r2SCAN gives Mg6Te5Se in C2/m (+2.4% shear strain between [001] and [010]) (remark: doubtful) a conduction-band effective mass of 0.24 m_e.

r²SCAN with HSE06 band edges gives F_O in ordered Mg0.5Cd0.5O in Cm (site 2a at 0.31 0 0.46, in the growth that favours it most) a charge-state +1 formation energy (E_F at the VB maximum) of -1.90 eV and a charge-state 0 formation energy (E_F at the VB maximum) of 0.46 eV.

Experiment gives NbO2 (distorted rutile (low-temperature tetragonal), I41/a) a band gap of 0.57 eV (film, 20 nm, FTIR reflectance and transmittance). HSE06 gives NbO2 in I4_1/a a theoretical direct band gap of 1.57 eV and a theoretical band gap in the presence of spin-orbit coupling of 1.27 eV.

r²SCAN+rVV10 predicts that CsAgCdCl4 in P21/m has a nearest-neighbour Cd–Cl distance of 2.42 Å, a nearest-neighbour Ag–Cl distance of 2.57 Å and a nearest-neighbour Cs–Cl distance of 3.37 Å.

LDA predicts that KNa2AsS4 in I-42m has a conduction-band effective mass of 0.64 m_e.

r²SCAN+rVV10 gives CH4N5Cl in Cc a C44 of 7.5 GPa, a C55 of 10.3 GPa, a C66 of 4.3 GPa, a C15 of -7.7 GPa, a C25 of -4.1 GPa and a C35 of -9.5 GPa.

r2SCAN predicts that Mn4Co3Rh in I4/mmm has a reflectivity (450 nm) of 56 %, a reflectivity (550 nm) of 49 %, a reflectivity (633 nm) of 45 % and a reflectivity (650 nm) of 44 %.

MEAM (force field) predicts that the (001) facet of Fe2Al in I4_1/amd (16.7 Å film) has an E_surf of 1.82 J m⁻².

Experiment gives Cu2O (Pn-3m) a longitudinal speed of sound of 4.5 km/s (single crystal). Experiment gives Cu2O (cuprite, Pn-3m) a Debye temperature of 185 K (low-temperature limit). r2SCAN gives Cu2O in I4_1/amd a bulk modulus divided by modulus of rigidity of 3.64, a longitudinal speed of sound of 4.38 km s⁻¹, a v_t of 1.96 km s⁻¹, a v_m of 2.22 km s⁻¹, a Debye temperature of 292 K and a minimum lattice thermal conductivity of 0.90 W/m-K.

r2SCAN predicts that PtAgZn2 in Pmmm has a reflectivity (450 nm) of 47 %, a reflectivity (550 nm) of 62 %, a reflectivity (633 nm) of 73 % and a reflectivity (650 nm) of 75 %.

N12 predicts that V_Y (q = 0) (next to 3 Mg, 12 Rh and 1 Y) in MgY3Rh8 in Cm (36-atom cell, from the pure elements) (remark: doubtful: it includes the strain energy of another functional's geometry) has an E_form of 4.97 eV.

r²SCAN+U predicts that CaNiSc4O8 in R3m has an energy above the convex hull of 83 meV per atom and a crystal density of 3.85 g/cc.

r²SCAN with HSE06 band edges gives S_Hg in ordered Mg0.75Hg0.25S in P-43m a N_unpaired (q = +2) of 0.00, a N_unpaired (q = +1) of 1, a N_unpaired (q = 0) of 0.00, a N_unpaired (q = -1) of 1 and a N_unpaired (q = -2) of 0.00.

r2SCAN predicts that CaAu2Zn3 in C2/m has a V_zz at the Ca nucleus of 1.97 ×10²¹ V/m², an asymmetry parameter η of the Ca EFG tensor of 0.46, a Ca NQCC (absolute value) of 1.95 MHz and a highest Ca NQR frequency of 0.408 MHz.

In experiments on MnGaGe (P4/nmm), the net moment is 0.553 μB/atom (at 4.2 K, from the saturation magnetisation). PBEsol gives MnGaGe in I4/mmm a net spin moment of 0.55 μB/atom.

r2SCAN predicts that 193Ir Mössbauer spectroscopy of Ir4CuAl5 in P4/mmm has a mean isomer shift δ with respect to metallic iridium of -0.45 mm/s.

r2SCAN predicts that gamma-Y2Si2O7 in P21/c (at 600 K) has a median mean free path of heat-carrying phonons of 15 nm, a thermal-conductivity-weighted median phonon group velocity of 3.4 km s⁻¹ and a median lifetime of heat-carrying phonons of 3.8 ps.

r²SCAN+rVV10 gives Tl3La2NpTe6 in C2/m a ΔH_f of -1.22 eV per atom.

r²SCAN+rVV10 gives amorphous Ta56Nb30Ge14 oxide (remark: a learned potential made the glass; this method failed its lab check; its conductivities tend to be low) a k_AF (T = 600 K) of 0.830 W/m-K.

r2SCAN predicts that BaDy2PdO5 in P4/mbm (remark: 4f levels left out) has an energy above the convex hull of 0.0 meV per atom and a crystal density of 8.68 g/cc.

HSE06 predicts that RbPuGeTe3 in P2_1/m has a theoretical E_gap of 1.07 eV.

r²SCAN+rVV10 predicts that Rb2Hg2CrBr4 in I4/mmm has a hole effective mass in the ab plane of 2.5 m_e and a hole effective mass along c of 0.53 m_e.

r²SCAN+rVV10 gives the (001) surface of K3BS3 in P21/c (ending in K over KS) a mean tensile surface stress (τ_11 + τ_22)/2 of 0.3 N/m.

r2SCAN predicts that SrIn in Pmma has a D(E_F) of 0.45 per eV per atom.